Simulation summary

crystal; symmetry; system; method; volume [Å³ per atom]; measured
ScAlSe3; C2/m; -; rev-vdW-DF2; 24.4; -
NaCl-type yttrium monosulfide; -; at a pressure of 1.5 GPa; PET-OMAD-S (machine-learned potential); 20.0; YS (Fm-3m) at ambient pressure: volume 20.65 Å³/atom (diffraction)
Ba6(S3)(SH)2SF6; P1; -; r2SCAN+rVV10; 21.3; -
alpha-uranium trioxide; P-3m1; -; DFT (r2SCAN); 12.8; UO3 (Pm-3m): volume 18.06 Å³/atom (diffraction)
CrVO4-type titanium(III) phosphate; -; -; r2SCAN+U; 11.3; volume 11.09 Å³/atom (diffraction)
La2O2Br; R-3m; -; r2SCAN+rVV10; 23.9; -
cubic boron arsenide; F-43m; -; PET-OMat-S (machine-learned potential); 14.0; volume 13.63 Å³/atom (diffraction)
HgAs2O6; P-31m; -; DFT (PBEsol); 11.6; volume 11.28 Å³/atom (293 K, diffraction)
BaAl2; P6/mmm; -; DFT (r2SCAN); 31.7; -
actinium oxyiodide (AcOI); P4/nmm; -; DFT (PBE); 31.8; -
Mo2AsSb; P-6m2; -; PBEsol+SOC; 17.4; -